Calculated properties

Sr2SeBr2F (Ibam) was studied in r²SCAN+rVV10, where its net magnetization equals 0.02 μB/atom.
In2Ni3Co3 (R3m) was studied in BEEF-vdW, where its net magnetization equals 0.65 μB/atom.
Within r²SCAN+U, BaVP2O8 (C2/m) is found to have a net magnetization of 0.00 μB/atom.
Within r²SCAN, Be2HfF8 (I41/acd) is found to have a net magnetization of 0.00 μB/atom.
Within r²SCAN, Au14Ni27Ge10 (P-3) (remark: the magnetic order is undecided) is found to have a net magnetization of 0.03 μB/atom.
ZnVSc2N (P4/mmm) was studied in GGA-PBEsol, where its net magnetization equals 0.24 μB/atom.
Cu2Co3O4 (P1) was studied in r²SCAN+U, where its net magnetization equals 0.00 μB/atom.
Cr4Hf4Si7 (I4/mmm) was studied in r²SCAN, where its net magnetization equals 0.00 μB/atom.
Sn2CrBaF8 (P-1) was studied in r²SCAN+U+rVV10, where its net magnetization equals 0.00 μB/atom.
Within r²SCAN, SnNi8Sc3 (P3m1) is found to have a net magnetization of 0.00 μB/atom.
Within r²SCAN, VTiO4 (I-4m2) is found to have a net magnetization of 0.17 μB/atom.
Mg2Ni9O13 (C2/m) was studied in r²SCAN+U, where its net magnetization equals 0.42 μB/atom.
ZrMn2Te4 (C2/m) was studied in r²SCAN+rVV10, where its net magnetization equals 0.00 μB/atom.
VAg2RbCl8 (P-1) was studied in r²SCAN+rVV10, where its net magnetization equals 0.00 μB/atom.
Within r²SCAN, RhOF (P21) is found to have a net magnetization of 0.00 μB/atom.
In the lab, CdVO3 (Pnma) shows a net moment of 0.2 μB/atom (roughly, at 2 K, by SQUID magnetometry, on a polycrystal). CdVO3 (Pnma) was studied in r²SCAN, where its net magnetization equals 0.20 μB/atom.
Within r²SCAN, InNi8 (I4/mmm) is found to have a net magnetization of 0.49 μB/atom.
Sn2Pd9Ni (P-3m1) was studied in r²SCAN, where its net magnetization equals 0.14 μB/atom.
Ni6B5 (Cmcm) was studied in r²SCAN, where its net magnetization equals 0.00 μB/atom.
Within optB86b-vdW, MnAt2 (C2/m) is found to have a net magnetization of 0.00 μB/atom.
In experiments on PdNiF6 (R-3), the saturation moment per atom is 0.177 μB (LiSbF6 type, 4.2 K, magnetization vs 1/H). Within r²SCAN+U, PdNiF6 (R-3) is found to have a net magnetization of 0.25 μB/atom.
Within r²SCAN+U+rVV10, Fe3Sr3SbSi2O14 (P321) (remark: the magnetic order is undecided) is found to have a net magnetization of 0.22 μB/atom.
Bi10Te3 (R-3m) was studied in r²SCAN, where its net magnetization equals 0.00 μB/atom.
Within HSE, CrCaOS (Cmc21) (remark: doubtful) is found to have a net magnetization of 0.00 μB/atom.
The (110) face of cubic FeAgCs2Cl6 (film thickness 14.3 Å) was studied in EV93 (remark: not the ground state), where its net magnetization equals 0.50 μB/atom.
Within r²SCAN+rVV10, In3AgSb2Te2 (P-4m2) is found to have a net magnetization of 0.00 μB/atom.
Within r²SCAN+U, LuCr2Mo5O12 (P1) (remark: the magnetic order is undecided) is found to have a net magnetization of 0.15 μB/atom.
HgV (Pm-3m) was studied in GGA-PBEsol (remark: not the ground state), where its net magnetization equals 1.02 μB/atom.
Mn2GeCl6 (C2/m) (spins 90° spiral) was studied in CAM-B3LYP, where its net magnetization equals 0.00 μB/atom.
Within r²SCAN+U, CrMgK2F6 (I4/mmm) is found to have a net magnetization of 0.40 μB/atom.
Cu9Ge (P4/mmm) was studied in r²SCAN, where its net magnetization equals 0.00 μB/atom.
InCo3AuNi (P-6m2) was studied in HSE, where its net magnetization equals 1.03 μB/atom.